DFT results

La6Ru2RhAu [R3, No. 146] by r²SCAN -> CIELAB lightness L* 78, a* -2, b* 1, chroma C* 3
Hf2RhGe2 [C2/m, No. 12] by r²SCAN -> worst-axis ρ0λ 29.9 ×10⁻¹⁶ Ω m²
Ti2Se3S [Pm] by r2SCAN+rVV10 -> compression modulus 37 GPa
ThAl2 [Fd-3m] by r²SCAN -> CIELAB lightness L* 86, a* -1, b* 2, chroma C* 3
C9H12N2O [P2_1, No. 4] by r2SCAN+rVV10 shifted to the HSE06 gap -> lowest photon energy with direct absorption coefficient α_dir ≥ 1 μm⁻¹ 3.81 eV, calculated absorption onset relative to the band gap 0.01 eV, lowest photon energy with direct absorption coefficient α_dir ≥ 10 μm⁻¹ 3.85 eV, absorption coefficient at 589 nm from direct transitions 0.00 per μm, η_max of an ideal 0.5 μm thick solar cell (direct transitions only) 0.2 %
PbSnO3 [P4/mbm] by AM05 -> volume per atom 13.8 Å³/atom [measured: PbSnO3 (Fd-3m): volume = 15.39 Å³/atom (diffraction)]
Ba6MgAl2 [Immm, No. 71] by r²SCAN -> electron population outside the atomic regions per formula unit 0.43
Co6GeB2 [Immm, No. 71] by r²SCAN -> worst-axis ρ0λ 16.1 ×10⁻¹⁶ Ω m², current spin polarisation P 67 %
Sc4Se3S [Cmmm, No. 65], chlorine incorporated on the selenium sublattice (site 2 of 2), 1 out of 12 by r²SCAN -> substitution energy E_sub 1.08 eV
Ba2MgAs2 [Cmc2_1, No. 36] by r2SCAN and r2SCAN+rVV10 (remark: signs depend on the cell's orientation) -> ionic Pockels coefficient r33 -2.49 pm/V, ionic Pockels coefficient r23 1.55 pm/V, ionic Pockels coefficient r42 1.45 pm/V, ionic Pockels coefficient r13 0.75 pm/V, ionic Pockels coefficient r51 0.44 pm/V
Ti2AlN(0001) deposited on SrAg5(0001) by r2SCAN+rVV10 -> W_sep 3.23 J m⁻², shortest distance across the interface 2.84 Å, contact potential difference 0.79 eV
a-Si0.81Sr0.19O1.81 by HSE (remark: a learned potential made the glass) -> calculated E_gap (incl. tail states) 5.384 eV